Calculated properties

Fe2Pd3Au (Cmmm)
functional: GAM
magnetic moment per atom: 1.23 μB/atom

Zr3Ga2N2 (P-3m1)
functional: r2SCAN meta-GGA
magnetic moment per atom: 0.00 μB/atom

monoclinic LuO$_4$W (P2/c)
functional: r2SCAN meta-GGA
magnetic moment per atom: 0.00 μB/atom

trigonal CsF$_6$MnV (P$\bar{3}$1m)
functional: DFT-LDA
magnetic moment per atom: 0.78 μB/atom

triclinic As$_2$MoO$_8$Tl (P$\bar{1}$)
functional: r²SCAN+U
magnetic moment per atom: 0.08 μB/atom

orthorhombic FeLa$_2$NiSi$_4$ (Amm2)
functional: r2SCAN meta-GGA
magnetic moment per atom: 0.00 μB/atom

τ-manganese aluminum
functional: r2SCAN meta-GGA
magnetic moment per atom: 1.33 μB/atom

cubic CrH$_6$Yb$_2$ (Fm$\bar{3}$m)
functional: r2SCAN meta-GGA
magnetic moment per atom: 0.22 μB/atom

orthorhombic manganese tetraboride (Immm)
functional: r2SCAN meta-GGA
magnetic moment per atom: 0.14 μB/atom

orthorhombic HfLa$_3$N$_4$ (Pmn2$_1$)
functional: r2SCAN meta-GGA
magnetic moment per atom: 0.10 μB/atom

Nb4Ge3 (Pbam)
functional: r2SCAN meta-GGA
magnetic moment per atom: 0.00 μB/atom

orthorhombic Be$_3$MgS$_4$ (Pmn2$_1$)
functional: HSE06 hybrid DFT
magnetic moment per atom: 0.00 μB/atom

monoclinic GeIn$_{12}$Se$_{35}$Si$_{12}$ (Cm)
functional: r²SCAN+rVV10
magnetic moment per atom: 0.00 μB/atom

rhombohedral FMoS$_4$V (R3m)
functional: r²SCAN+rVV10
magnetic moment per atom: 0.00 μB/atom

CaTiH5 (Imma)
functional: PBEsol+SOC
magnetic moment per atom: 0.12 μB/atom

tetragonal B$_2$Co$_5$GeMg$_2$ (P4/mbm)
functional: r2SCAN meta-GGA
magnetic moment per atom: 0.00 μB/atom

trigonal In$_2$S$_{51}$Sn$_{25}$ (P3)
functional: HSE06+D3
remark: the magnetic order is undecided
magnetic moment per atom: 0.03 μB/atom

monoclinic La$_3$MoS$_6$ (P2/m)
functional: r²SCAN+rVV10
magnetic moment per atom: 0.00 μB/atom

monoclinic Ni$_2$O$_8$Te$_3$ (C2/c)
functional: r²SCAN+U
magnetic moment per atom: 0.00 μB/atom

stillwellite-(Ce) (CeSiBO5)
functional: HSE06 hybrid DFT
remark: the magnetic order is undecided
magnetic moment per atom: 0.12 μB/atom

CrSb2F12 (P-1)
functional: r²SCAN+U+rVV10
magnetic moment per atom: 0.27 μB/atom

monoclinic AgMgO$_7$P$_2$ (C2)
functional: r2SCAN meta-GGA
magnetic moment per atom: 0.00 μB/atom

MnFeAl2 (I4/mmm)
functional: DFT (PBEsol)
remark: the magnetic order is undecided
magnetic moment per atom: 0.00 μB/atom
experiment: MnFeAl2 (alloy, Pm-3m): saturation moment per atom 0.4725 μB (5 K, vibrating sample magnetometry)

orthorhombic gadolinium manganite (Pnma)
functional: vdW-DF-cx
magnetic moment per atom: 0.60 μB/atom